DFT results

r2SCAN gives the (101) surface of lanthanum silver indium fluoride LaAg₂InF₈ (space group P2/m) (F termination above F and 2 F, from the bulk band edges) a surface electron affinity (EA) of 4.94 eV.
r2SCAN predicts that intermetallic Sc₄RhIr₂Ga (space group R3̄m) has an absorption cross section per particle volume (C_abs/V) for a small sphere immersed in water, 400 to 700 nm of 21 μm²/μm³ and an absorption cross section per particle volume (C_abs/V) for a small sphere immersed in water, 700 to 1350 nm of 5.5 μm²/μm³.
r²SCAN50 predicts that SnPbSi2O8 (space group C2/m) has a theoretical minimum direct energy gap of 6.249 eV.
HSE06 predicts that In3GaN4 (space group R-3m) (at 2.5 GPa) has a theoretical Eg of 1.54 eV.
rVV10 predicts that GeAs2Te4 (space group R-3m) (-2.4% uniaxial strain along [1-100]) (remark: without LO-TO splitting) has a highest-frequency Γ mode without LO–TO splitting of 183 cm-1.
r²SCAN+rVV10 predicts that Si₉₀O₁₀ glass (at.%, density 2.385 g/cm³) (remark: a learned potential made the glass; this method failed its lab check; its conductivities tend to be low) has a κAF(100 K) of 0.442 W m⁻¹ K⁻¹, a κAF(150 K) of 0.580 W m⁻¹ K⁻¹, a κAF(200 K) of 0.659 W m⁻¹ K⁻¹, a κAF(250 K) of 0.705 W m⁻¹ K⁻¹, a κAF(400 K) of 0.766 W m⁻¹ K⁻¹ and a κAF(500 K) of 0.782 W m⁻¹ K⁻¹.
r²SCAN + spin-orbit coupling gives holes in Y2CuInS4 (space group Cmcm) (remark: The undoped crystal's own electrons and holes change the coefficient by 10 μV/K or more up to 10¹⁸ per cm³ at 900 K, and the second set's often at heavier doping and lower temperature too. Those values hang on the gap, and on giving electrons and holes the same relaxation time. r2SCAN usually makes a gap too narrow. HSE06 gives these bands a gap of 1.35 eV) a thermoelectric power at 300 K and a carrier density of 1e+18 cm⁻³ of 452 uV/K, a thermoelectric power at 300 K and a carrier density of 1e+19 cm⁻³ of 259 uV/K, a thermoelectric power at 300 K and a carrier density of 1e+20 cm⁻³ of 97 uV/K and a thermoelectric power at 300 K and a carrier density of 1e+21 cm⁻³ of 49 uV/K.
HSE06 predicts that a configurationally random alloy of InP₀.₀₆₇N₀.₉₃₃ (space group P6₃mc) has a theoretical Eg of 0.48 eV.
r2SCAN gives RhSnSb (space group P21/c) a mean Bader basin volume V_Bader of Rh of 19.4 Å³, a mean Bader basin volume V_Bader of Sn of 21.4 Å³ and a mean Bader basin volume V_Bader of Sb of 24.3 Å³.
HSE06 + spin-orbit coupling predicts that electrons in ZnBeTe2 (space group Pmn21) has a thermoelectric power at 600 K and a carrier density of 1e+18 cm⁻³ of -561 uV/K, a thermoelectric power at 600 K and a carrier density of 1e+19 cm⁻³ of -367 uV/K, a thermoelectric power at 600 K and a carrier density of 1e+20 cm⁻³ of -198 uV/K and a thermoelectric power at 600 K and a carrier density of 1e+21 cm⁻³ of -91 uV/K.
r2SCAN gives BaFe2Se4 (space group I4/m) an electric field gradient (EFG) Vzz at barium nuclei of 7.41 ×10²¹ V/m², an EFG asymmetry parameter η at the Ba site of 0.00, an unsigned quadrupole coupling constant (QCC) of Ba of 42.3 MHz, a highest nuclear quadrupole resonance frequency of barium of 21.2 MHz, an electric field gradient (EFG) Vzz at iron nuclei of -1.85 ×10²¹ V/m² and an EFG asymmetry parameter η at the Fe site of 0.00.
r2SCAN gives ZrTi2C (space group Cmmm) a crystallographic density Dx of 5.18 g/cm3, a signed distance to the hull of all other phases (positive above) of 83 meV atom⁻¹, a cohesive energy per atom of 6.15 eV atom⁻¹ and an electronic DOS g(EF) of 0.78 per eV per atom.
r2SCAN gives La2Pd6Ga (space group P-3m1) a CIELAB lightness of 77, an a* coordinate in CIELAB color space of -1, a CIELAB b* of 1 and a C* (CIELAB color) of 1.
r2SCAN predicts that the (121) surface of scandium copper silicide Sc₃Cu₄Si₄ (space group Immm) (Cu termination above Si) has a specific surface energy of 1.53 J m-2.
M06-SX predicts that cubic perovskite CsHgCl₃ has a volume per atom of 30.4 Å3/atom. Experimentally, CsHgCl3 (Pm-3m) has a volume of 32.20 Å³/atom (diffraction).
r2SCAN gives CrAsSe (space group P213) an energy above the convex hull of 39 meV atom⁻¹, a cohesive energy per atom of 3.48 eV atom⁻¹ and a crystallographic density Dx of 5.95 g/cm3.